{"formula": "In4La3Ge2", "sg": "C2/m, no. 12", "case": "+1.5% (001) biaxial strain", "xc": "DFT-r2SCAN", "electronic DOS in a window of about ±0.2 eV centered on the Fermi energy [states/eV per atom]": 0.369, "E(ε) − E(0) [meV atom⁻¹]": 5.883, "half-trace of the in-plane stress tensor (compression negative) [GPa]": 2.144}
{"formula": "ordered Rb0.5Li0.5BCl4", "sg": "R-3, no. 148", "xc": "DFT-HSE06", "theoretical min. direct gap [eV]": 7.66, "theoretical band gap with SOC [eV]": 7.63}
{"formula": "PtRhScCd", "sg": "F-43m, no. 216", "xc": "DFT-r2SCAN", "formation energy per atom [eV atom⁻¹]": -0.82}
{"formula": "LaWN3", "sg": "R3c", "xc": "DFT-r2SCAN", "largest component of the Pockels tensor [pm/V]": 23.4, "max. electro-optic FOM (n³r) [pm/V]": 874, "maximum electro-optic figure of merit n³r/ε (ε along the field) [pm/V]": 16.8}
{"formula": "HgPbCs2O4", "sg": "C2, no. 5", "xc": "DFT-r2SCAN", "electron effective mass me* at 6° from the (001) normal [m_e]": 0.43, "electron effective mass along b [m_e]": 0.75, "electron effective mass at 6° from the a axis [m_e]": 0.77}
{"formula": "CaSr5O6", "sg": "C2/m, no. 12", "xc": "DFT-r2SCAN", "EFG Vzz (Ca) [×10²¹ V/m²]": -0.155, "asymmetry parameter of the electric field gradient at Ca": 0.80, "Ca NQCC (absolute value) [MHz]": 0.153, "highest Ca NQR frequency [MHz]": 0.031}
{"formula": "InZnAu4Cu2", "sg": "R-3m, no. 166", "xc": "DFT-r2SCAN", "average interband dielectric loss factor ε″ over the 800–2500 nm band": 19}
{"formula": "Ba4As2Te", "sg": "I4_1/amd, no. 141", "xc": "DFT-HSE06", "theoretical min. direct gap [eV]": 1.26, "theoretical band gap with SOC [eV]": 1.25, "theoretical min. direct gap (incl. SOC) [eV]": 1.25}
{"formula": "SnAl2Pd9", "sg": "P4/mmm, no. 123", "xc": "DFT-r2SCAN", "ε2 at 0.5 eV excluding the intraband (Drude) term": 55, "ε2 at 0.75 eV excluding the intraband (Drude) term": 27, "ε2 at 1 eV excluding the intraband (Drude) term": 26, "ε2 at 1.25 eV excluding the intraband (Drude) term": 28, "ε2 at 1.5 eV excluding the intraband (Drude) term": 36, "ε2 at 2 eV excluding the intraband (Drude) term": 32}
{"formula": "interface between Ta(110) and AlF3(11−20)", "xc": "r2SCAN+rVV10 with HSE06 band edges", "electron barrier height [eV]": 3.45}
{"formula": "CrSc3O6", "sg": "R-3, no. 148", "xc": "r2SCAN0", "formation energy per atom [eV atom⁻¹]": -3.63}
{"formula": "layered double perovskite SnCuLa2O6", "case": "at T = 600 K", "xc": "DFT-r2SCAN", "frequency at 50% cumulative lattice thermal conductivity [cm⁻¹]": 47, "frequency at 90% cumulative lattice thermal conductivity [cm⁻¹]": 301}
{"formula": "LiPN2", "sg": "I-42d", "xc": "DFT-PBEsol", "V/N [Å3/atom]": 9.3, "observed": "volume 9.31 Å³/atom (diffraction)"}
{"formula": "delafossite InAgO2", "sg": "R-3m, no. 166", "case": "Lu(In) defect, 1 of 7 replaced", "xc": "DFT-HSE06", "theoretical maximum gap around the Fermi energy [eV]": 1.912, "theoretical HOMO-LUMO energy gap ΔEHL [eV]": 1.912, "observed": "undoped InAgO2 (α, delafossite, R-3m): band gap 1.92 eV"}
{"formula": "GaScO3", "sg": "C2/m, no. 12", "xc": "DFT-HSE06", "theoretical min. direct gap [eV]": 5.33}
{"formula": "melt-quenched amorphous Fe73B27", "xc": "DFT-r2SCAN", "remark": "a learned potential made the glass", "specific heat capacity in the harmonic approximation at 100 K [J/(g K)]": 0.226, "specific heat capacity in the harmonic approximation at 150 K [J/(g K)]": 0.333, "specific heat capacity in the harmonic approximation at 200 K [J/(g K)]": 0.402, "specific heat capacity in the harmonic approximation at 250 K [J/(g K)]": 0.446, "specific heat capacity in the harmonic approximation at 300 K [J/(g K)]": 0.476, "specific heat capacity in the harmonic approximation at 400 K [J/(g K)]": 0.512}